DFT results

Within r²SCAN, a random alloy of ZnGe0.5Si0.5As2 (I-42d) is found to have an atomic volume of 22 Å³/atom.
monoclinic Pd4SrAs6 (C2/c) was studied in r²SCAN, where its density of states at the Fermi level equals 0.028 per eV per atom.
rhombohedral Al2MgSe2S2 (R-3m) was studied in r²SCAN+rVV10 and r²SCAN, where its electron polaron coupling constant α equals 0.997, its electron polaron binding energy equals 45 meV, its effective mass of the electron polaron equals 0.54 m0, its Fröhlich electron-phonon coupling parameter for holes equals 2.53, its hole polaron binding energy equals 120 meV and its average LO phonon energy equals 45 meV.
orthorhombic ZnCaSrP2 (Cmc21) was studied in HSE06+SOC, where its Seebeck coefficient at zero doping and T = 600 K equals 72 μV K⁻¹.
monoclinic indium sulfide (Cm) was studied in r²SCAN+rVV10, where its energy above the convex hull equals 27 meV/atom, its cohesive energy equals 3.65 eV/atom and its ρ_calc equals 4.76 g/cm³. In experiments on In2S3 (I41/amd), the cohesive energy is 3.45 eV per atom (heats of formation). In experiments on In2S3 (β, I41/amd), the density is 4.63 g/cm³ (300 K).
Within r²SCAN+rVV10, InAs (110) covered by Ni2Ge (001) is found to have a shortest nearest-neighbour distance across the interface of 2.31 angstrom and a potential step due to the interface dipole of 0.32 eV.
hexagonal In3Cu2La3 (P-62m) was studied in r²SCAN, where its density of states at the Fermi level equals 0.58 per eV per atom.
orthorhombic GaRuPuH2 (Cmcm) was studied in r²SCAN, where its formation energy equals -0.5 eV/atom.
monoclinic Tm3Ca2As3TeS (Cm) was studied in HSE (remark: 4f levels left out), where its computed band-gap energy equals 0.6 eV.
monoclinic Ga2Pd5O8 (C2/m) was studied in a learned potential, on a structure that the potential relaxed and DFT didn't, where its MLIP-relaxed volume (no DFT relaxation) equals 11.46 Å³/atom, its energy of formation ΔEf from a machine-learned interatomic potential at the geometry optimized with that potential rather than DFT equals -1.095 eV/atom and its MLP-predicted formation energy with respect to competing phases for a structure relaxed by the MLP only, without DFT equals 57 meV/atom.
Within r²SCAN, orthorhombic Al2AuCu5 (Pbam) is found to have a main component Vzz of the EFG tensor at Al of -0.27 ×10²¹ V/m², a η of the EFG at Al of 0.17, an abs(CQ) for Al of 0.942 MHz and a highest pure quadrupole resonance frequency of aluminum of 0.281 MHz.
CsCl-type cobalt monosilicide (Pm-3m) (+0.8% uniaxial strain parallel to [001]) was studied in N12, where its atomic volume equals 11 Å³/atom.
orthorhombic AlCa3As3 (Pnma) was studied in HSE06+SOC, where its Seebeck coefficient S (undoped, DOS scattering, 600 K) equals -668 μV K⁻¹ and its Seebeck coefficient S (undoped, DOS scattering, 900 K) equals -595 μV K⁻¹.
LuTaO4 (C2/m) was studied in PET-OMat-S+D3(BJ) (machine-learned potential), where its atomic volume equals 15 Å³/atom. In the lab, LuTaO4 (P2/c) shows a volume of 11.92 Å³/atom (diffraction).
A N_Se center in monoclinic Na3SiSe4 (P21/c) (at (0.48, 0.15, 0.22), Wyckoff 4e, for the growth condition that minimizes the defect's E_f) was studied in r²SCAN+rVV10 with HSE06 band edges, where its defect formation energy at the valence band maximum (q = +1) equals 2.58 eV, its defect formation energy at the valence band maximum (q = 0) equals 2.77 eV and its defect formation energy at the valence band maximum (q = -1) equals 4.11 eV.
monoclinic Ag2B2Se3S (C2) was studied in r²SCAN, where its main component Vzz of the EFG tensor at S equals -11.7 ×10²¹ V/m², its η of the EFG at S equals 0.94, its abs(CQ) for S equals 19.6 MHz and its highest pure quadrupole resonance frequency of sulfur equals 11.1 MHz.
HfTiSSe2Te (Pm) (+2.25% shear strain between [001] and [010]) was studied in HSE06+D3(BJ) (remark: doubtful: the cells may differ in a second way, such as a distortion that only some of them made, so their differences needn't come from the stated change), where its computed minimum direct band gap equals 0.756 eV.
Within r²SCAN+U, triclinic VNiF6 (P-1) is found to have an abs(CQ) for V of 13.9 MHz and a highest pure quadrupole resonance frequency of vanadium of 2.97 MHz.
triclinic C8H15N5O8 (P-1) was studied in r²SCAN+rVV10, where its CBM effective mass equals 6.60 m0.
Within GGA-PBEsol, the (100) surface of RuRh4Pt4 (I4/mmm) (16.3 Å film) is found to have a workfunction of 4.9 eV.
hexagonal diamond silicon was studied in Tersoff (force field) (remark: without LO-TO splitting), where its top zone-centre optical mode equals 536 1/cm. In the lab, Si (P63/mmc) shows a highest zone-centre phonon of 516 cm⁻¹ (4-layer polytype, powder, Raman at room temperature).
Within phonons at Γ and the response to a field (r²SCAN+rVV10), AgZn2InTe4 (I-42m) (temperature: 900, bands: hse06, carriers: electrons, doping: 19) is found to have an AMSET input static dielectric constant ε0 of 11.2 and an effective polar optical phonon energy of 22 meV.
Within r²SCAN, orthorhombic PdRhMg3 (Cmcm) is found to have a (ρλ)_max (worst transport axis) of 17.6 ×10⁻¹⁶ Ω m².
Within r²SCAN+rVV10, Bi2Se3O10 (100) covered by Nb4AlC3 (0001), lattice match 3 (remark: this method failed a lab check: work of separation) is found to have an ideal work of separation of 4.33 J/m².
alpha-tin monosulfide (biaxial ε∥ = -3%, (001) plane) was studied in HISS, where its min. optical phonon freq. at Γ (imag. as negative) equals 46.11 1/cm.
CaCoC (P21/c) was studied in r²SCAN, where its magnetization M equals 0.0 Bohr magnetons per atom.
Within r²SCAN, CuV3O8 (P-1) is found to have a hole mass 13° off the ab-plane normal of 1.4 m0, an effective hole mass along a direction 13° from the a axis of 5.0 m0 and a mh* (7° from b*) of 12 m0.
BaSr2In9 (R-3m) was studied in r²SCAN, where its real part of the dielectric constant at a wavelength of 633 nm equals -16 and its imaginary part of the dielectric constant at a wavelength of 633 nm equals 20.
orthorhombic ZnYKSe3 (Cmcm) was studied in r²SCAN+rVV10, where its average K Bader charge equals 0.83 e, its average Y Bader charge equals 1.97 e, its average Zn Bader charge equals 0.71 e and its average Se Bader charge equals -1.17 e.
triclinic Cr4Mn5O12 (P-1) was studied in r²SCAN+U, where its formation energy equals -2.2 eV/atom.
A random substitutional alloy of Ti0.25Fe0.75B (Pnma) was studied in r²SCAN, where its atomic volume equals 9 Å³/atom.
Within r²SCAN, BaC2O4 (P-1) is found to have an energy above the convex hull of 77 meV/atom, a cohesive energy of 6.06 eV/atom and a ρ_calc of 3.72 g/cm³.